Measured properties

compound	unit cell volume (experimental)
Nd2Ni5B4 (C2/m, 22 atoms per cell, diffraction)	274 Å³, or 12.45 Å³ per atom
CaPb3 (L1_2, Pm-3m, 4 atoms per cell)	118.4 Å³, or 29.59 Å³ per atom
MnS (B3, F-43m, Z = 4)	174.7 Å³, or 21.83 Å³ per atom
LiGaSe2O6 (I-42d, 80 atoms per cell, 173 K, diffraction)	1092 Å³, or 13.65 Å³ per atom
MnPt3 (Pm-3m, Z = 1)	58.86 Å³, or 14.72 Å³ per atom
Tb2Ti2O7 (Fd-3m, 88 atoms per cell)	1045 Å³, or 11.88 Å³ per atom
SrNi2Ge2 (ThCr2Si2-type body-centered tetragonal, I4/mmm, 10 atoms per cell, X-ray powder diffraction)	176.3 Å³, or 17.63 Å³ per atom
KNaLaNbO5 (P4/nmm, 18 atoms per cell, diffraction)	279.9 Å³, or 15.55 Å³ per atom
Cu3N (anti-ReO3 type, Pm-3m, Z = 1, 130 K)	55.48 Å³, or 13.87 Å³ per atom
Sr4As3 (Pbam, Z = 8, diffraction)	1706 Å³, or 30.46 Å³ per atom
Na (hcp A3, P63/mmc, 2 atoms per cell, below 51 K)	75.63 Å³, or 37.81 Å³ per atom
Cs2NbF6 (P-3m1, Z = 1, 293 K, diffraction)	175.5 Å³, or 19.50 Å³ per atom